{"compound": "B1 N1", "space_group": "F4̄3m", "system": "(111) biaxial strain, ε = +1%", "method": "GLLB-SC", "theoretical energy gap [eV]": 6.6, "measured": "unstrained B1 N1 (cubic, F-43m): band gap 6.1 eV (single crystal, indirect, absorption onset, reflectance and transmittance)"}
{"compound": "H3 Ir1 Li4", "space_group": "P3̄m1", "method": "r²SCAN", "ρ [g/cc]": 5.12, "electronic DOS g(EF) [per eV per atom]": 0.157}
{"compound": "c-BAs", "method": "PBE+D4", "electron effective mass [m_e]": 0.30}
{"compound": "K3 Na5 O6 Pb1", "space_group": "Pnma", "method": "r²SCAN", "net magnetization [Bohr magnetons per atom]": 0.0}
{"compound": "KNb(AsO4)2", "space_group": "R-3", "method": "r2SCAN+rVV10", "ΔHf [eV atom⁻¹]": -1.9}
{"compound": "Li1 Na1 S1", "space_group": "P4̄3m", "method": "r2SCAN+rVV10", "mean atomic volume [Å³ per atom]": 19}
{"compound": "LaSn", "space_group": "Cmcm", "method": "PBE", "net magnetization [Bohr magnetons per atom]": 0.0}
{"compound": "Cl6 Fe1 Rb2", "space_group": "I4/mmm", "method": "PBE", "ΔHf [eV atom⁻¹]": -1.3}
{"compound": "K1 Rh1 Te2", "space_group": "R3̄m", "method": "HSE06", "theoretical lowest direct bandgap [eV]": 1.36}
{"compound": "C4 O4 Pb1", "space_group": "C2/m", "method": "r2SCAN+rVV10", "ΔHf [eV atom⁻¹]": -0.7}
{"compound": "Na3As-type Na₃Sb", "system": "(0001) biaxial strain, ε = +2%", "method": "r²SCAN", "lattice constant a [Å]": 5.426, "length of lattice vector c [Å]": 9.449, "ρ [g/cc]": 2.629, "⟨dNN⟩ [Å]": 3.138, "shortest Sb–neighbor distance in the first coordination shell [Å]": 3.133, "distance from antimony to the furthest atom in its first coordination sphere [Å]": 3.509, "measured": "unstrained Na3Sb (Na3As type, P63/mmc): density 2.67 g/cm³; unstrained Na3Sb (hexagonal, P63/mmc): a = 5.366, c = 9.515 Å"}
{"compound": "Ca1 Sb2 Zn2", "space_group": "P3̄m1", "system": "(0001) biaxial strain, ε = -2%", "method": "r²SCAN", "lattice constant a [Å]": 4.352, "length of lattice vector c [Å]": 7.554, "ρ [g/cc]": 5.553, "⟨dNN⟩ [Å]": 2.761, "shortest Zn–neighbor distance in the first coordination shell [Å]": 2.655, "distance from zinc to the furthest atom in its first coordination sphere [Å]": 2.786, "measured": "unstrained Ca1 Sb2 Zn2 (trigonal CaAl2Si2 type, P-3m1): a = 4.434, c = 7.449 Å (173 K, single crystal x-ray diffraction)"}
{"compound": "S3 Sc1 Y1", "space_group": "Cmcm", "method": "PBEsol", "ΔHf [eV atom⁻¹]": -2.1}
{"compound": "Cu1 Sc1 Sn1", "space_group": "F4̄3m", "method": "r²SCAN", "ΔHf [eV atom⁻¹]": -0.6}
{"compound": "Bi1 F1 O4 S1", "space_group": "C222₁", "method": "HSE06", "theoretical lowest direct bandgap [eV]": 5.02, "ρ [g/cc]": 5.02, "energy relative to competing phases [meV per atom]": 37}
{"compound": "TiPdSi", "space_group": "F-43m", "method": "WC", "theoretical smallest direct gap [eV]": 1.523}
{"compound": "B1 P1 S4", "space_group": "I222", "method": "HSE06", "mean atomic volume [Å³ per atom]": 28}
{"compound": "Gd1 I1 O1", "space_group": "Pmmn", "method": "r2SCAN+rVV10", "energy cost of exfoliation per unit area (ΔE_exf) [meV Å⁻²]": 13.5}
{"compound": "Be2C", "space_group": "Fm-3m", "system": "+1.6% uniaxial strain along [111]", "method": "rSCAN", "strain-induced change in total energy [meV per atom]": 2.403, "uniaxial stress σ (positive in tension) [GPa]": 7.087}
{"compound": "Mn2 Na2 O7 Si2", "space_group": "C2", "method": "PBEsol", "site magnetic moment (max.) [μB]": 3.78, "saturation magnetization [T]": 0.00, "lowest energy among non-FM spin configurations, referenced to FM [meV per magnetic atom]": -99}
{"compound": "Co9 P1", "space_group": "P4/m", "method": "PBE", "ρ [g/cc]": 8.65, "energy relative to competing phases [meV per atom]": 134, "cohesive energy [eV atom⁻¹]": 4.91, "electronic DOS g(EF) [per eV per atom]": 1.27}
{"compound": "Al1 In1 O3", "space_group": "R3̄c", "system": "in the LaAlO₃ lattice", "method": "PBE", "remark": "without LO-TO splitting", "highest phonon wavenumber at q = 0 (without LO–TO splitting) [1/cm]": 595}
{"compound": "wurtzite CuI", "space_group": "P6₃mc", "method": "PBE", "theoretical smallest direct gap [eV]": 1.117, "measured": "CuI (F-43m): band gap 2.95 eV (298 K)"}
{"compound": "Er1 K1 Te2", "space_group": "R3̄m", "method": "r2SCAN+rVV10", "ρ [g/cc]": 5.56, "energy relative to competing phases [meV per atom]": -156}